First-principles data

PBEsol+DMFT run on Co10MoSi8W (I4/mmm, tetragonal) finished: linear specific heat coefficient γ = 84.94 mJ/(mol K²)
r2SCAN run on MnRhRuSb (F-43m, cubic) finished: convex hull distance ΔE_hull = 16 meV/atom, atomization energy per atom = 4.75 eV/atom, total density of states (TDOS) at EF = 0.36 per eV per atom, band-structure Sommerfeld coefficient γ_band = 3.40 mJ/(mol K²), crystal density = 10.41 g/cm³, energy of formation including the spin-orbit interaction = -0.364 eV/atom
r2SCAN run on La8ScMg2 (C2/m) finished: convex hull distance ΔE_hull = 62 meV/atom, atomization energy per atom = 3.53 eV/atom, total density of states (TDOS) at EF = 1.24 per eV per atom, band-structure Sommerfeld coefficient γ_band = 32.0 mJ/(mol K²), crystal density = 5.37 g/cm³
r²SCAN+rVV10 run on cinnabar-type mercury(II) selenide (HgSe) finished: S_vib(50 K) = 24.8 J/(mol K), S_vib(100 K) = 48.6 J/(mol K), S_vib(200 K) = 79.2 J/(mol K), S_vib(298 K) = 98.2 J/(mol K), S_vib(600 K) = 132.6 J/(mol K), S_vib(1000 K) = 158.0 J/(mol K) [lab value: HgSe (F-43m): standard entropy 98.5 J/(mol K) (298.15 K, value selected in the NEA review of Olin et al.)]
PET-OMAD-S (machine-learned potential) run on As2CaGa2 (R-3m, rhombohedral) finished: minimum optical phonon frequency ω_min at the Γ point (imaginary modes negative) = 71.97 cm^-1, orientation-averaged linear thermal expansion coefficient αL(300 K) = 10.70 ppm/°C, linear thermal expansivity normal to the c-axis at 300 K = 10.30 ppm/°C, c-axis coefficient of thermal expansion (CTE) at 300 K = 11.49 ppm/°C, Grüneisen parameter at 300 K = 1.054, isobaric heat capacity at 300 K = 119.60 J/(mol K)
r2SCAN run on Al2NiS4 (P4_122, tetragonal) finished: S_vib(50 K) = 6.3 J/(mol K), S_vib(100 K) = 34.3 J/(mol K), S_vib(200 K) = 102.9 J/(mol K), S_vib(298 K) = 158.9 J/(mol K), S_vib(600 K) = 270.9 J/(mol K), S_vib(1000 K) = 358.4 J/(mol K)
r²SCAN+U run on NiPtGeO6 (P-31c) finished: convex hull distance ΔE_hull = 113 meV/atom, total density of states (TDOS) at EF = 0.27 per eV per atom, band-structure Sommerfeld coefficient γ_band = 5.76 mJ/(mol K²), crystal density = 7.60 g/cm³, energy of formation including the spin-orbit interaction = -1.077 eV/atom
r²SCAN+rVV10 run on Ce2Cs2PuS6 (C2/m, monoclinic) finished: convex hull distance ΔE_hull = 12 meV/atom, atomization energy per atom = 5.00 eV/atom, total density of states (TDOS) at EF = 1.14 per eV per atom, band-structure Sommerfeld coefficient γ_band = 29.5 mJ/(mol K²), crystal density = 4.51 g/cm³, energy of formation including the spin-orbit interaction = -2.049 eV/atom
r2SCAN run on CHf2N4 (P-3m1, trigonal) finished: entropy at 298.15 K = 129.50 J/(mol K)
r2SCAN run on quaternary Heusler FeGaMnNi (F-43m, cubic) finished: convex hull distance ΔE_hull = 109 meV/atom, atomization energy per atom = 4.01 eV/atom, total density of states (TDOS) at EF = 0.46 per eV per atom, band-structure Sommerfeld coefficient γ_band = 4.36 mJ/(mol K²), crystal density = 8.16 g/cm³
PBEsol+DMFT run on CoNSc3 (Pm-3m, cubic) finished: linear specific heat coefficient γ = 34.485 mJ/(mol K²)
PBEsol+DMFT at 600 K with a fixed double counting run on Co11Cr4H15 (I4/m, tetragonal), double counting: fixed, bands: pbesol, kelvin: 600 finished: relative DMFT spectral weight of the magnetic ions at the poorer gap edge (taken as 0 for no gap or a gap set by a wide band) = 0.00 %, electronic heat capacity coefficient by DMFT = 144 mJ/(mol K²)
r2SCAN run on Pt3In phase finished: volumetric change from elements to compound = -10.33 %, enthalpy of formation = -167.44 kJ/mol, energy relative to competing phases = -26.92 kJ/mol, Young's modulus of elasticity = 189.000 GPa, bulk modulus of elasticity = 219.2 GPa, shear modulus (μ) = 69.7 GPa
PBEsol+DMFT run on S7Sn3TeV (P3m1, trigonal) finished: linear specific heat coefficient γ = 65.45 mJ/(mol K²)
r2SCAN run on IrMoRh2 (Amm2, orthorhombic) finished: convex hull distance ΔE_hull = 0.0 meV/atom, atomization energy per atom = 6.21 eV/atom, total density of states (TDOS) at EF = 0.73 per eV per atom, band-structure Sommerfeld coefficient γ_band = 6.92 mJ/(mol K²), crystal density = 14.52 g/cm³, energy of formation including the spin-orbit interaction = -0.304 eV/atom
r2SCAN run on Ca2Ge3Zn2 (Cmcm, orthorhombic) finished: convex hull distance ΔE_hull = 63 meV/atom, atomization energy per atom = 3.15 eV/atom, total density of states (TDOS) at EF = 0.23 per eV per atom, band-structure Sommerfeld coefficient γ_band = 3.78 mJ/(mol K²), crystal density = 5.03 g/cm³